DFT results

Formula & Symmetry & Case & Theory & Remark & Result & measured \\
\hline
amorphous Fe$_{0.65}$Si$_{0.35}$ & - & - & r2SCAN & a learned potential made the glass & isochoric specific heat capacity from harmonic phonons at 500 K 0.517 J g⁻¹ K⁻¹; isochoric specific heat capacity from harmonic phonons at 600 K 0.524 J g⁻¹ K⁻¹ & - \\
cubic Cr$_{6}$AlGe & Pm$\bar{3}$ & - & r2SCAN & - & volume per atom 13.1 Å^3/atom & - \\
rhombohedral Sc$_{3}$Ru$_{4}$In & R$\bar{3}$m & - & r2SCAN & - & volume per atom 16.3 Å^3/atom & - \\
3R-MoTe$_{2}$ & - & - & r2SCAN+rVV10 & - & electron band mass 0.64 m_e & - \\
hexagonal TiNbB$_{4}$ & P6/mmm & - & r2SCAN & - & r2SCAN resistivity of a square wire of width 8 nm at 300 K 16.3 μΩ cm & - \\
tetragonal Ba$_{2}$HfSe$_{2}$S$_{2}$ & I4/mmm & lanthanum incorporated on the barium sublattice, in the growth that favours it most & r2SCAN+rVV10 with HSE06 band edges & - & defect formation energy with E$_{F}$ halfway between the VBM and CBM -0.79 eV & - \\
hexagonal ScCd$_{3}$ & P6$_{3}$/mmc & - & r2SCAN & - & Sc-site V$_{zz}$ 1.25 ×10²¹ V/m²; asymmetry parameter of the electric field gradient at Sc 0.00; modulus of the scandium nuclear quadrupole coupling e²Qq/h 6.64 MHz; highest zero-field quadrupole resonance frequency of the Sc nuclei 1.42 MHz; Cd-site V$_{zz}$ 5.42 ×10²¹ V/m²; asymmetry parameter of the electric field gradient at Cd 0.96 & - \\
tetragonal Cd$_{4}$SnS$_{5}$ & I4/mmm & - & PBEsol & - & DOS within ~0.2 eV of E$_{F}$ 0.141 states/eV per atom; VRH shear modulus G 32.46 GPa; polycrystalline Young's modulus (Hill) 85.41 GPa; c$_{11}$ 114.7 GPa; c$_{12}$ 69.44 GPa; c$_{13}$ 47.60 GPa & - \\
orthorhombic ZnSiN$_{2}$ & Pna2$_{1}$ & - & r2SCAN & - & Fröhlich coupling constant α$_{h}$ 1.7; Fröhlich α for electrons 0.73 & - \\
Nb3Mn2Ge & I41/amd & - & r2SCAN & - & maximum atomic magnetic moment μ$_{max}$ 2.75 μ_B; magnetization 0.00 T; absolute DOS spin polarization at E$_{F}$ 0.00 %; energy change from FM to the most stable non-FM ordering -30 meV per magnetic atom & - \\
lead-tin yellow type I (Pb$_{2}$SnO$_{4}$) & P4$_{2}$/mbc & - & r2SCAN & - & bulk modulus B 58 GPa & Pb2SnO4 (orthorhombic ambient phase, Pbam): bulk modulus = 36 GPa (high-pressure powder X-ray diffraction) \\
monoclinic C$_{40}$H$_{26}$Br$_{2}$ & C2 & - & r2SCAN + spin-orbit coupling & - & energy separation of the spin-split valence bands 0.00 meV; conduction-electron spin splitting 0.00 meV & - \\